At the r2SCAN+U fit to orders, Monte Carlo level, K2NiMnCl6 (space group P4/mmm) shows a T_N from exchange constants fitted to spin-configuration energies of 233 K.

At the G0W0 with the Bethe-Salpeter equation (from r2SCAN) level, LuYAl2O6 (space group Pmn21) shows a theoretical optical gap E_opt from G_0W_0 plus the Bethe-Salpeter equation of 7.85 eV, a lowest direct exciton energy (G0W0+BSE) of 7.90 eV and a theoretical binding energy of the exciton associated with the optical gap of 0.85 eV.

At the r2SCAN+rVV10 level, LiBa2Cd2Bi4 (space group Cmce) shows a crystallographic density D_x of 8.06 g/cm³, an energy relative to competing phases of 39 meV/atom, a cohesive energy per atom of 2.76 eV atom⁻¹ and a total DOS at the Fermi energy of 0.55 per eV per atom.

According to GW (G0W0@PBE), 3C-SiC (space group F-43m) (-0.5% biaxial strain in the (001) plane) has a theoretical lowest direct band-gap energy E_dir of 5.611 eV. Experimentally, unstrained SiC (3C, F-43m) has a smallest direct gap of 5.8 eV (X5v-X1c critical point transition, assigned with band calculation, reflectivity).

At the PBE+D3+SOC level, an atomically thin sheet of ordered GaTe0.5Se0.5 (space group P3m1) (2-layer) shows a valence band maximum below the vacuum level of 4.7 eV.

According to PET-OMat-S (machine-learned potential), w-BN (space group P63mc) (-2.4% (10-10) biaxial strain) has a total energy per atom referenced to zero strain of 22.57 meV/atom and a direction-averaged in-plane stress σ_ip (positive for tension) of -26.56 GPa.

At the DFT-PBEsol level, TiRuNiSi2 (space group I-4m2) shows a heat of formation of -0.6 eV atom⁻¹.

At the DFT-PBEsol level, ZrAs (space group Fm-3m) shows an electron-phonon resistivity at 300 K of 35 uOhm cm. Measurements on ZrAs (P63/mmc) find a resistivity of 393 μΩ cm (powder, 300 K, four-lead).

At the G0W0@r2SCAN level, Na3VO4 (space group P63mc) (start: r²SCAN) shows a min. E_g^dir (G0W0, r2SCAN start) of 6.71 eV and a difference between the direct and fundamental band gaps (G0W0 from r2SCAN) of 0.00 eV.

At the DFT (LDA) level, cassiterite (SnO2) (+1.5% (001) biaxial strain) shows a theoretical lowest direct band-gap energy E_dir of 0.931 eV. Experimentally, SnO2 (P42/mnm) has a band gap of 3.5 eV (n-type electrode).

At the DFT-PBEsol level, MgZnO2 (space group P-4m2) (+2% biaxial strain in the (100) plane, other dimensions held) shows a theoretical band-gap energy of 1.8 eV. In experiments on Mg0.5Zn0.5O (alloy), the band gap is 4.5 eV (film).

At the DFT (r2SCAN) level, Pt2PbBi3 (space group Pm) shows a crystallographic density D_x of 12.73 g/cm³, an energy relative to competing phases of -2 meV/atom, a cohesive energy per atom of 3.77 eV atom⁻¹ and a total DOS at the Fermi energy of 0.32 per eV per atom.

At the DFT-PBEsol level, Cs2NaSbSe4 (space group I-42m) shows a heat of formation of -0.8 eV atom⁻¹.

At the DFT (r2SCAN) level, Zr2NiPt5 (space group P4/mmm) shows a crystallographic density D_x of 16.02 g/cm³, an energy relative to competing phases of 10 meV/atom, a cohesive energy per atom of 6.56 eV atom⁻¹ and a total DOS at the Fermi energy of 0.11 per eV per atom.

According to MACE-MPA-0 (machine-learned potential), Cd2SeSO8 (space group Pm) has a heat of formation of -1.3 eV atom⁻¹.

According to r2SCAN, for the best-conducting or the mean polarisation, Li2ZnGa (space group F-43m) has a lowest plasmon energy (best-conducting or mean polarization) of 2.29 eV.

According to DFT (r2SCAN), GdNiGe3 (space group Cmmm) has a maximum atomic magnetic moment μ_max of 7.09 μ_B, a magnetization of 0.00 T, an abs((N_↑ − N_↓)/(N_↑ + N_↓)) at E_F of 0.0 % and a ferromagnetic stabilization energy relative to the lowest competing magnetic order of -6 meV per magnetic atom.

At the DFT-PBEsol level, bct In (under an applied pressure of 1.5 GPa) shows a crystallographic density D_x of 7.688 g/cm³ and a (V − V_0)/V_0 of -3.112 %. In the lab, In (A6, I4/mmm) at ambient pressure shows a density of 7.31 g/cm³ (298 K).

According to r2SCAN linear response, Monte Carlo, Rb2MnPdF6 (space group Fm-3m) (transition: Curie) has a Curie temperature from linear response of 498 K.

According to r2SCAN+rVV10, Cs2IrCl6 (space group I4/mmm) has a crystallographic density D_x of 4.30 g/cm³ and a cohesive energy per atom of 3.45 eV atom⁻¹.

At the DFT (LDA) level, Sr2ClF3 (space group Pn-3m) shows a heat of formation of -3.6 eV atom⁻¹.

According to r2SCAN+U, RbV2O5 (space group Cc) has a maximum atomic magnetic moment μ_max of 0.66 μ_B, a magnetization of 0.00 T and a ferromagnetic stabilization energy relative to the lowest competing magnetic order of -3 meV per magnetic atom.

At the DFT (r2SCAN) level, orthorhombic perovskite CsSrCl3 shows an electronic contribution to the dielectric constant of 2.52.

According to r2SCAN+U, MnSO4 (space group I41/a) has a crystallographic density D_x of 3.89 g/cm³ and an energy relative to competing phases of 86 meV/atom. As measured, MnSO4 (α, Cmcm) has a density of 3.46 g/cm³ (X-ray density, from lattice constants).

According to SevenNet-0 (machine-learned potential), IrVO3 (space group R3c) (remark: not the ground state) has a polycrystalline shear modulus in the Voigt-Reuss-Hill approximation of 44.65 GPa, an E_VRH of 125.2 GPa, a single-crystal elastic constant C11 of 267.2 GPa, a single-crystal elastic constant C12 of 193.2 GPa, a single-crystal elastic constant C13 of 186.2 GPa and a single-crystal elastic constant C33 of 247.4 GPa.

At the r2SCAN, harmonic level, Li8Ca3MgF16 (space group P4mm) shows a band-edge frequency ratio f_upper/f_lower of the first phononic bandgap calculated with r2SCAN (1 if no gap exists) of 1, a maximum phonon frequency (r2SCAN) of 656 1/cm and a lowest Γ-point optical phonon frequency (r2SCAN, negative if imaginary) of 32 1/cm.

At the WC level, half-Heusler TiCoSb shows a theoretical band-gap energy of 1.1 eV.

According to DFT-PBE, WS2 (space group P63/mmc) has a total magnetic moment per atom of 0.0 μB per atom.

According to r2SCAN+rVV10, TcIrB4 (space group P21/m) has a theoretical band-gap energy of 0.0 eV.

According to r2SCAN+U, CsMnVO4 (space group R-3m) has an energy relative to competing phases of 22 meV/atom.

At the hybrid DFT (HSE06) level, Sr2InTaO6 (space group R-3) shows a theoretical direct band gap of 6.04 eV. Experiment gives Sr2InTaO6 (P21/c) a band gap of 3.84 eV (powder, diffuse reflectance).

At the DFT (r2SCAN) level, Ba2N (space group R-3m) ((0001) in-plane biaxial strain of +2.4%, no out-of-plane cell relaxation) shows a mean NN distance of 2.790 Å, a min. N–1NN distance of 2.790 Å and a first-shell N bond distance (max.) of 2.790 Å.